Simulation summary

Formula & Space group & Case & Functional & Remark & Result & experimental value \\
\hline
orthorhombic La₃Sn₇ & Cmmm, No. 65 & - & r²SCAN & - & plasma energy ħω_p along a 4.0 eV; b-axis plasma energy 2.8 eV; Drude plasma energy ħω_p in the c direction 3.5 eV & - \\
PtSnP & P21/c & - & r²SCAN & - & 5d-projected electron count per Pt site in the occupied bands 8.8; EF-referenced center of mass of the occupied Pt 5d partial DOS -4.56 eV; 5s-projected electron count per Sn site in the occupied bands 1.5; EF-referenced center of mass of the occupied Sn 5s partial DOS -7.38 eV; 5p-projected electron count per Sn site in the occupied bands 2.4; EF-referenced center of mass of the occupied Sn 5p partial DOS -3.68 eV & - \\
thallium indium disulfide-III & - & gap: HSE06, wavelength: 589, thickness: 500 & r²SCAN+rVV10 with independent particles and HSE06's gap, at long wavelengths & - & index of refraction n(λ → ∞) at the independent-particle level 2.95; IPA birefringence Δn(0) in the static limit 0.290 & TlInS2 (C2/c): refractive index = 2.7 (at 700 nm, in the basal plane, 300 K, reflection and transmission) \\
trigonal Sr₃P₂O₂S₆ & P3̄m1, No. 164 & - & r²SCAN & - & main component Vzz of the EFG tensor at P -2.18 ×10²¹ V/m²; asymmetry parameter of the electric field gradient at P 0.00; main component Vzz of the EFG tensor at O 8.74 ×10²¹ V/m²; asymmetry parameter of the electric field gradient at O 0.00; size of the O NMR quadrupolar coupling CQ 5.41 MHz; highest ν_NQR(O) 1.62 MHz & - \\
Cu3ScO6 & Cmmm & - & r²SCAN & - & CBM effective mass 2.60 m_e & - \\
orthorhombic CaSe₂O₅ (calcium diselenite) & Pbca, No. 61 & substitutional sulfur impurity at the oxygen site, 8c site (0.24, 0.13, 0.77) & HSE & - & E(2+/0) - E_VBM 0.90 eV; E_CBM - E(2+/0) 4.00 eV & - \\
tetragonal AgCu₂SbSe₄ & I4̄2m, No. 121 & - & GGA-PBEsol & without LO-TO splitting & highest Γ-point phonon frequency 208 cm⁻¹ & - \\
monoclinic Na₃BP₂ & P2₁/c, No. 14 & - & r²SCAN & - & average Bader charge of Na 0.84 e; average Bader charge of B -1.12 e; average Bader charge of P -0.70 e & - \\
Sr2Pd4GaSi3 & P-4m2 & - & r²SCAN & - & main component Vzz of the EFG tensor at Sr 1.70 ×10²¹ V/m²; asymmetry parameter of the electric field gradient at Sr 0.07; size of the Sr NMR quadrupolar coupling CQ 12.5 MHz; highest ν_NQR(Sr) 2.09 MHz; main component Vzz of the EFG tensor at Ga -2.64 ×10²¹ V/m²; asymmetry parameter of the electric field gradient at Ga 0.00 & - \\
monoclinic dysprosium oxide & - & p-type conduction & r²SCAN + spin-orbit coupling & - & Seebeck coefficient at 300 K and a carrier concentration of 1e+18 cm⁻³ 706 μV/K; Seebeck coefficient at 300 K and a carrier concentration of 1e+19 cm⁻³ 509 μV/K; Seebeck coefficient at 300 K and a carrier concentration of 1e+20 cm⁻³ 320 μV/K; Seebeck coefficient at 300 K and a carrier concentration of 1e+21 cm⁻³ 164 μV/K & - \\
BiInS3 & Pnma & - & r²SCAN+rVV10 & - & 1D u_rms(Bi) at 0 K 0.038 Å; 1D u_rms(In) at 0 K 0.041 Å; 1D u_rms(S) at 0 K 0.052 Å & - \\
orthorhombic Tl₂PbPaCl₈ & Pmmm, No. 47 & - & r²SCAN+rVV10 & - & electron effective mass for density of states calculations 15 m_e; electron effective density of states (Nc) at 300 K 1.4e+21 per cm³; energy distance to the next-lowest conduction band with the same spin orientation 0.04 eV; hole effective mass 46 m_e; hole DOS effective mass 16 m_e; valence band effective density of states Nv at 300 K 1.6e+21 per cm³ & - \\
trigonal YbSiBr₆ & P3̄, No. 147 & - & r²SCAN+rVV10 & - & density ρ 3.94 g/cm³; decomposition energy ΔEd (compound minus competing phases) 52 meV per atom; E_coh per atom 3.35 eV atom⁻¹ & - \\
hexagonal Sc₃Pt₂Sn₃ & P6̄2m, No. 189 & (101̄0)-oriented surface, 6.4 Å slab & HSE & doubtful: it includes the strain energy of another functional's geometry & E_surf 1.47 J m⁻² & - \\
chalcopyrite CuBS₂ & - & boron-on-sulfur antisite, at the allowed chemical potentials that minimize its formation energy & r²SCAN with HSE06 band edges & - & formation energy (charge -1, Fermi level at VBM) 3.93 eV; formation energy (charge -2, Fermi level at VBM) 6.43 eV; formation energy (charge -3, Fermi level at VBM) 8.90 eV & - \\
Zr3Co & Cmcm & - & HSE & - & enthalpy of formation -0.04 eV atom⁻¹ & - \\